Computed values

Ga2Se2Te in I4_1md, tetragonal, (100) in-plane biaxial strain of -1%
functional: HSE06
calculated electronic band gap: 2.58 eV

SmMg2H7 in P41212
functional: HSE06+D3
remark: 4f levels left out
calculated electronic band gap: 3.30 eV

CuIrO3 in P-1
functional: r2SCAN
calculated electronic band gap: 0.00 eV

Ca2YIrO6 in P2_1/c, monoclinic
functional: HSE06
calculated electronic band gap: 1.00 eV

MnAsSe4 in C2/m, monoclinic
functional: r²SCAN+rVV10
calculated electronic band gap: 0.00 eV

AlGaN2 in Pmn21
functional: HSE06
calculated electronic band gap: 4.28 eV

LiZrSe2 in P-3m1, +0.75% uniaxial strain along [0001]
functional: HSEsol
calculated electronic band gap: 0.00 eV

AgSb2Se4 in C2/m, monoclinic
functional: r²SCAN+rVV10
calculated electronic band gap: 0.00 eV

Ta2V in P4/mmm
functional: r2SCAN
calculated electronic band gap: 0.00 eV

TlCu2O2 in Imma
functional: HSE06
calculated electronic band gap: 2.10 eV

RbKPdTeO5 in C2/m
functional: HSE06
calculated electronic band gap: 3.62 eV

Pr3Sb5O12 in I-43m, cubic
functional: r2SCAN
remark: 4f levels left out
calculated electronic band gap: 3.65 eV

olivine-type magnesium thioaluminate
functional: HSE06
calculated electronic band gap: 4.06 eV
expt.: band gap = 4.14 eV (single crystal, 300 K, optical energy gap)

LaMnRuP2 in I-4m2, tetragonal
functional: HSE06
calculated electronic band gap: 0.00 eV

lead(II) zirconate (PbZrO3) in P2_1/c, monoclinic
functional: HSE06
calculated electronic band gap: 4.00 eV

KPuCl6 in C2/m
functional: HSE06
calculated electronic band gap: 1.80 eV

Heusler Ru2TiSn
functional: r2SCAN
calculated electronic band gap: 0.14 eV

silver indium tungsten oxide (AgInW2O8) in C2/c, monoclinic
functional: HSE06
calculated electronic band gap: 3.30 eV
expt.: AgInW2O8 (phase not stated): band gap = 3.12 eV

Ba5Au2Sb in I4/mcm, tetragonal
functional: r2SCAN
calculated electronic band gap: 0.00 eV

Ba2ZnH6 in P-3m1, trigonal, +2.4% biaxial strain in (0001), no Poisson relaxation
functional: r2SCAN
calculated electronic band gap: 1.86 eV

L12 VIr3, pressure: 6 GPa
functional: HSE06
calculated electronic band gap: 0.00 eV

strontium tin oxide (SrSnO3) in Imma, orthorhombic, pressure: 7.5 GPa
functional: r2SCAN
calculated electronic band gap: 3.01 eV
expt.: SrSnO3 (Pnma): optical gap = 3.88 eV (298 K, direct allowed, undoped sample, UV-visible absorption)

Cs3LaNp2Te6 in C2/m
functional: HSE06
calculated electronic band gap: 1.78 eV

ScGa15S16 in P3m1, trigonal
functional: HSE06+D3
calculated electronic band gap: 1.97 eV

ZrHf2Se4Te2 in P3m1, trigonal
functional: TM
calculated electronic band gap: 0.00 eV

ZrTiSi4 in Amm2
functional: r2SCAN
calculated electronic band gap: 0.00 eV

LiCdInSe3 in Cm, monoclinic
functional: HSEsol
calculated electronic band gap: 1.89 eV

α-lithium aluminium oxide in R-3m, rhombohedral
functional: r2SCAN
calculated electronic band gap: 7.60 eV

YCrO3 in C2/c
functional: HSE06
calculated electronic band gap: 4.21 eV

C11H18N4O2S2 in P-1, triclinic
functional: HSE06
calculated electronic band gap: 3.51 eV

Al5NAsP2Sb in Cm, monoclinic
functional: HSE06
calculated electronic band gap: 0.00 eV

Ag5AlF8 in I-4, tetragonal
functional: HSE06
calculated electronic band gap: 2.25 eV